Mg<sub>2</sub>NBr (space group R-3m, no. 166) by DFT-r2SCAN -> net magnetic moment 0.00 μB per atom
MgCdPt<sub>2</sub>O<sub>6</sub> (space group R3, no. 146) by DFT-r2SCAN -> density 8.97 g/cm³, energy above competing phases 57 meV/atom, cohesive energy 4.34 eV/atom
Ba5PbP2 (space group C2/c), no spin by r²SCAN+rVV10 -> formation energy -1.06 eV per atom
Mg<sub>2</sub>SbI (space group P-3m1, no. 164) by r²SCAN+rVV10 -> holes' distance to the next band at their edge 0.00 eV, electrons' least distance to the next band, among the states near their edge 0.20 eV, holes' least distance to the next band, among the states near their edge 0.00 eV, limited density-of-states mass of the electrons 1.19 mₑ
sodium complexed with oxygen in Al<sub>6</sub>Ga<sub>30</sub>N<sub>36</sub> by VASP (PBE+U) -> level above the valence edge 1.285 eV, barrier to hole capture 0.463 eV, log10 of the hole capture coefficient -9.26 cm³/s, radiative electron capture coefficient 0.125 10⁻¹³ cm³/s
CdCl2 (space group R-3m), +0.8% uniaxial strain along [11-20] by PET-MAD-S 1.6+D3(BJ) (machine-learned potential) -> volume 24.8 Å³ per atom [observed: unstrained CdCl2 (R-3m): volume = 24.94 Å³/atom (diffraction)]
1T'''-MoS<sub>2</sub> by DFT-HSE06 -> theoretical least direct gap 1.46 eV
rock-salt TaC (space group Fm-3m), +1.6% biaxial strain in the (001) plane, other dimensions held by PET-OMAD-S (machine-learned potential) -> energy relative to the unstrained cell 12.96 meV/atom, mean in-plane stress, positive in tension 11.40 GPa
MoZrTiN3 (space group I4mm) by PET-OMAD-S (machine-learned potential) -> volume 10.4 Å³ per atom
rock-salt CuI by DFT-HSE06 -> theoretical band gap 0.82 eV [observed: CuI (F-43m): band gap = 2.95 eV (298 K)]
BaBeAlI<sub>7</sub> (space group P2<sub>1</sub>, no. 4) by r²SCAN+rVV10 -> density 4.07 g/cm³, energy above competing phases 66 meV/atom, cohesive energy 3.07 eV/atom
cubic Laves phase TaCo<sub>2</sub> by DFT-PBE -> bulk modulus 247 GPa
VMn (space group Pm-3m) by DFT-r2SCAN -> density 6.68 g/cm³, energy above competing phases -57 meV/atom, cohesive energy 4.17 eV/atom, states at Fermi level 0.62 per eV per atom
Sr<sub>2</sub>Ca<sub>2</sub>As<sub>2</sub>O (space group Cmm2, no. 35), +2% biaxial strain parallel to (100), zero out-of-plane strain by PET-OMAD-S (machine-learned potential) -> energy relative to the unstrained cell 7.361 meV/atom, mean in-plane stress, positive in tension 2.302 GPa
RbK3ZnO3 (space group P1) by DFT-r2SCAN -> net magnetic moment 0.00 μB per atom
RaZrS<sub>3</sub> (space group Pnma, no. 62) by r²SCAN+rVV10 -> theoretical band gap 1.11 eV